β-tellurium(IV) oxide, point defect H_{i}, in the growth that favours it most / r2SCAN+rVV10 with HSE06 band edges (remark: further charges may be stable) / formation energy with Fermi level in mid gap: 0.43 eV
NaYbAs2O7 [C2] / r2SCAN / magnetisation: 0.075 T
Tl3Sc2SbSe6 [No. 12] / r2SCAN+rVV10 / mean Bader charge (Tl): 0.56 e / mean Bader charge (Sc): 1.79 e / mean Bader charge (Sb): 1.08 e / mean Bader charge (Se): -1.06 e
Ca3Ag8Sn [No. 160] / r2SCAN / colour CIELAB (L*): 85 / colour CIELAB (a*): 1 / colour CIELAB (b*): 4 / colour CIELAB (C*): 4
ScNbSi2 [P2/c] / r2SCAN / unscreened plasma energy of free electrons: 2.59 eV / least unscreened plasma energy over polarisations: 2.35 eV / lowest plasmon: 18.29 eV / sunlight absorbed by an opaque piece: 46 % / daylight through a 10 nm film: 24 % / width of hyperbolic range: 0.00 eV
Y3Pt2ZnIn3 [No. 189] / r2SCAN / interband ε2 (0.5 eV): 28 / interband ε2 (0.75 eV): 26 / interband ε2 (1 eV): 42 / interband ε2 (1.25 eV): 38 / interband ε2 (1.5 eV): 29 / interband ε2 (2 eV): 20
Ca2NbN3 [C2/c], (100) surface, 9.2 Å film / LDA / surface ionization energy: 4.68 eV
GdFeO3-type YVO3 / r2SCAN / volume: 11.2 Å³/atom; vs lab value: volume 11.14 Å³/atom (diffraction)
Tl2HgNpI6 [R3] / r2SCAN+U / volume: 50.1 Å³/atom
PdRh2 [No. 139] / HSE06 / density of states within about 0.2 eV of the Fermi level: 1.218 states/eV per atom / mean Fermi velocity: 4.236 10⁵ m/s / shear modulus (Hill average): 101.2 GPa / Young's modulus (Hill average): 266.3 GPa / elastic constant C11: 375.7 GPa / elastic constant C12: 168.9 GPa
Pd2Zn5 [P4/mbm] / r2SCAN / states at the Fermi level: 0.36 per eV per atom
cubic antiperovskite Ca3GeO [Pm-3m], at 2 GPa / SOGGA11 / volume: 21.7 Å³/atom; vs lab value: Ca3GeO (Pm-3m) at ambient pressure: volume 21.14 Å³/atom (diffraction)
BaAg3Ga [No. 74] / r2SCAN / field gradient Vzz (Ba): 3.20 ×10²¹ V/m² / field gradient's asymmetry (Ba): 0.96 / quadrupole coupling size (Ba): 18.3 MHz / highest NQR line (Ba): 10.5 MHz / field gradient Vzz (Ga): 4.23 ×10²¹ V/m² / field gradient's asymmetry (Ga): 0.30
α-cupric iodate / r2SCAN / energy above hull: 0.0 meV/atom / cohesive energy: 3.00 eV/atom / density: 5.19 g/cm³ / formation energy with spin-orbit coupling: -0.380 eV/atom; vs lab value: density 5.275 g/cm³ (α, monoclinic); Cu(IO3)2 (phase not stated): formation enthalpy -389.5 kJ/mol (298 K)
Fe2AlSi [No. 123] / optB86b-vdW (remark: doubtful: it includes the strain energy of another functional's geometry) / formation energy: -0.50 eV/atom
Co21Ga1.5Ti0.5B6 [No. 225], chemically disordered alloy / r2SCAN / mean sizes of spin moments in atomic spheres (Co): 1.36 μB / mean sizes of spin moments in atomic spheres (Ti): 0.38 μB / mean sizes of spin moments in atomic spheres (B): 0.09 μB